{"compound": "TaNbIr10", "space_group": "No. 12", "method": "HISS", "density of states within about 0.4 eV of the Fermi energy [states/eV per atom]": 0.397}
{"compound": "beta-Si3N4", "system": "silicon self-interstitial (Si_i), growth conditions giving the lowest defect formation energy", "method": "r2SCAN with HSE06 band edges", "remark": "further charges may be stable", "formation energy at the VBM for charge state +4 [eV]": 1.33, "formation energy at the VBM for charge state +3 [eV]": 0.82, "formation energy at the VBM for charge state +2 [eV]": 1.12, "formation energy at the VBM for charge state +1 [eV]": 3.25, "formation energy at the VBM for charge state 0 [eV]": 7.12, "formation energy at the VBM for charge state -1 [eV]": 10.95}
{"compound": "WGe2 on top of SiGe(001)", "method": "r2SCAN with HSE06 band edges", "n-type SBH [eV]": 0.66, "p-type SBH [eV]": 0.37}
{"compound": "BaCo2Ge2 (001)", "space_group": "No. 139", "system": "a half-occupied layer of Ba termination above Ge", "method": "r2SCAN", "outward displacement of the outermost Ba atoms relative to the slab centre [Å]": -0.31}
{"compound": "Hf2S3", "space_group": "No. 148", "method": "r2SCAN", "imaginary part of the interband dielectric function at 3 eV": 2.6, "imaginary part of the interband dielectric function at 5 eV": 5.7}
{"compound": "FrDyTe4", "space_group": "No. 125", "method": "HSE06", "remark": "4f levels left out", "calculated minimum direct band gap [eV]": 1.34, "calculated band gap with SOC [eV]": 0.63, "calculated minimum direct band gap with spin-orbit coupling [eV]": 1.28}
{"compound": "NaV4S8", "space_group": "Cm", "method": "r2SCAN", "volume [Å3/atom]": 21}
{"compound": "C14H8Fe2N6O4S4", "space_group": "No. 2", "system": "under 2 GPa pressure", "method": "r2SCAN+D3(BJ)", "largest local spin magnetic moment μ_spin [Bohr magnetons]": 1.964}
{"compound": "BaPt2S4", "space_group": "No. 11", "system": "temp. 600 K", "method": "r2SCAN", "phonon frequency at which cumulative κ_lat reaches 50% of the total [cm⁻¹]": 40, "phonon frequency at which cumulative κ_lat reaches 90% of the total [cm⁻¹]": 157}
{"compound": "BaPdTeO6", "space_group": "P312", "system": "interstitial O, in equilibrium with the phases into which the crystal would decompose", "method": "r2SCAN with HSE06 band edges", "formation energy at the VBM for charge state 0 [eV]": 2.09, "formation energy at the VBM for charge state -1 [eV]": 6.22, "formation energy at the VBM for charge state -2 [eV]": 9.47}
{"compound": "Y4SiPTe2", "space_group": "No. 10", "method": "r2SCAN+rVV10", "elastic stiffness C44 [GPa]": 60.8, "elastic stiffness C55 [GPa]": 59.8, "elastic stiffness C66 [GPa]": 50.0, "elastic stiffness C15 [GPa]": -19.0, "elastic stiffness C25 [GPa]": 19.6, "elastic stiffness C35 [GPa]": 0.6}
{"compound": "LiBiOS", "space_group": "No. 29", "method": "r2SCAN shifted to the HSE06 gap+SOC", "refractive index extrapolated to infinite wavelength": 3.81, "high-frequency dielectric constant ε_∞": 14.5, "589 nm refractive index": 4.30, "long-wavelength Δn": 2.017, "Δn at 589 nm": 2.497, "photon energy at which the direct absorption coefficient reaches 1 μm⁻¹ [eV]": 0.83}
{"compound": "ZrMoO5", "space_group": "No. 15", "method": "r2SCAN", "linear pressure coefficient of E_g [meV/GPa]": 23.5, "calculated change in band gap per unit volumetric strain [eV]": -0.35, "calculated V(∂E_g^dir/∂V) [eV]": -0.33, "inverse volume compressibility [GPa]": 14.8}
{"compound": "diamond (C)", "system": "tin substitutional paired with a nitrogen substitutional (Sn_C–N_C)", "method": "HSE06", "binding energy (p-type limit, E_F = E_v, positive if bound) [eV]": 1.58, "binding energy (E_F = E_v + E_g/2, positive if bound) [eV]": 1.58, "binding energy (n-type limit, E_F = E_c, positive if bound) [eV]": 2.28, "binding energy (neutral pair from neutral constituents, positive if bound) [eV]": 1.52}
{"compound": "MgCd4Te5", "space_group": "No. 119", "method": "AMSET without the carriers' screening of phonons (r2SCAN's bands fitted to HSE06's, with spin-orbit coupling)", "relative contribution of polar optical phonons to electron scattering in the pure crystal at 600 K [%]": 96, "AMSET peak σS² along the most favourable axis divided by σS² along the least favourable axis at equal n-type doping and 600 K": 1.0, "maximum n-type power factor along the best axis at 600 K (AMSET) [μW/(cm K²)]": 4.3, "electrical conductivity σ calculated with AMSET for 10¹⁹ cm⁻³ electron doping at 600 K [S/cm]": 199, "μ_n from AMSET at 600 K and 10¹⁹ electrons/cm³ [cm² V⁻¹ s⁻¹]": 124}
{"compound": "KCuVCl6", "space_group": "No. 5", "method": "r2SCAN+U+rVV10", "hole effective mass along a direction 7° from [10−1] [mₑ]": 3.6, "hole effective mass along a direction 6° from [101] [mₑ]": 14}
{"compound": "LaCu9Al2", "space_group": "No. 141", "method": "r2SCAN", "ħω_p [eV]": 4.27, "root-mean-square Fermi velocity [×10⁵ m/s]": 4.33, "ρ·λ [×10⁻¹⁶ Ω m²]": 12.9, "ω_p,min [eV]": 4.22, "ħω_p (max) [eV]": 4.36, "product of resistivity and electron mean free path along the most favourable axis [×10⁻¹⁶ Ω m²]": 11.8}
{"compound": "In4AlAs5", "space_group": "I-4", "system": "Hg substituting for In, 1 in 16", "method": "PET-OMat-S (machine-learned potential)", "substitution energy [eV]": 1.0}
{"compound": "MgNi3", "space_group": "P-4m2", "system": "Pd substituting for Ni (12-fold site), 11.1% Pd", "method": "LDA", "density of states within about 0.4 eV of the Fermi energy [states/eV per atom]": 1.155}
{"compound": "a-Hf-Al-Zr-Ti-O (cation ratio Hf:Al:Zr:Ti = 45:26:22:7)", "method": "r2SCAN+rVV10", "remark": "a learned potential made the glass", "harmonic vibrational heat capacity per unit mass at 500 K [J/(g K)]": 0.446, "harmonic vibrational heat capacity per unit mass at 600 K [J/(g K)]": 0.463}
{"compound": "Ba2Si3O8", "space_group": "P21", "method": "r2SCAN", "index of refraction (polarization at polar angle 83° from z, azimuth 0° from x)": 1.628, "refractive index for polarisation parallel to the b-axis": 1.634, "index of refraction (polarization at polar angle 7° from z, azimuth 180° from x)": 1.653, "observed": "Ba2Si3O8 (P21/c): refractive index = 1.641 (powder, at 656 nm, greatest principal value, immersion)"}
{"compound": "BaY2Rh9", "space_group": "R-3m", "method": "r2SCAN", "imaginary part of the interband dielectric function at 3 eV": 14, "imaginary part of the interband dielectric function at 5 eV": 6.5}
{"compound": "AgAl7", "space_group": "No. 10", "method": "EAM (force field)", "lowest optical phonon frequency at Γ (imaginary shown as negative) [cm⁻¹]": 68.56}
{"compound": "In4Pb", "space_group": "C2/m", "method": "SG4", "calculated VBM–CBM gap [eV]": 0.0}
{"compound": "NaCa2ScBr8", "space_group": "No. 10", "method": "r2SCAN+rVV10", "ΔE(VB1–VB2) [eV]": 0.02}
{"compound": "ScFeGa3 (111)", "space_group": "No. 221", "method": "r2SCAN", "surface formation energy [J/m2]": 1.5}
{"compound": "rhombohedral AlF3(10-11) covered by SiO2(101) (I-42d), fit 2", "method": "r2SCAN+rVV10", "shortest interfacial contact distance [Å]": 1.62}
{"compound": "Sr2CmOsO6", "space_group": "No. 14", "method": "r2SCAN", "effective mass of electrons [mₑ]": 0.63}
{"compound": "LaAg2Al2", "space_group": "No. 129", "method": "r2SCAN", "closest Ag–Al contact distance [Å]": 2.58, "closest La–Ag contact distance [Å]": 3.40}
{"compound": "Sn5SbTe4", "space_group": "No. 139", "method": "r2SCAN+rVV10", "product of resistivity and electron mean free path along the least favourable axis [×10⁻¹⁶ Ω m²]": 58.3}
{"compound": "La2Ni3MnGe4", "space_group": "No. 115", "method": "PBEsol+DMFT", "maximum PM-phase persistent d-shell moment [Bohr magnetons]": 3.205, "maximum short-time (τ = 0) d-shell moment [Bohr magnetons]": 3.439}
{"compound": "arsenopyrite-type RhP2", "method": "r2SCAN", "K_0 [GPa]": 181}